Laboratory data

When GeI2 (P-3m1, 3 atoms per cell, X-ray powder diffraction) is measured, the conventional cell volume is 106.9 Å³. Researchers measured Hg2P3Br (Pbcn, Z = 4, crystal structure refinement) and found that its conventional cell volume is 558.1 Å³. Researchers measured NaN3 (β, R-3m, hexagonal axes, 12 atoms per cell, single crystal, X-ray diffraction) and found that its conventional cell volume is 175.3 Å³. When MnNiSb (F-43m, 12 atoms per cell, 295 K, powder X-ray diffraction) is measured, the conventional cell volume is 210.1 Å³. When FeBiSbS4 (Pnma, Z = 4, diffraction) is measured, the conventional cell volume is 607.7 Å³. When Nd4In5S13 (Pbam, Z = 2, diffraction) is measured, the conventional cell volume is 993 Å³. Researchers measured LuZn (CsCl type, Pm-3m, Z = 1, 298 K) and found that its conventional cell volume is 42.55 Å³. When SnMo6S8 (R-3, hexagonal axes, 45 atoms per cell) is measured, the conventional cell volume is 829.4 Å³. When CsBr (CsCl type, Pm-3m, 2 atoms per cell) is measured, the conventional cell volume is 78.4 Å³. When P10Au7I (P-62m, 18 atoms per cell, diffraction) is measured, the conventional cell volume is 366.5 Å³. Researchers measured RbCeS2 (R-3m, hexagonal axes, 12 atoms per cell) and found that its conventional cell volume is 357.3 Å³. Researchers measured Y2O2Bi (ThCr2Si2 type, I4/mmm, 10 atoms per cell, polycrystal, nominal O content x = 1.4, reductive, powder XRD Rietveld) and found that its conventional cell volume is 198.4 Å³.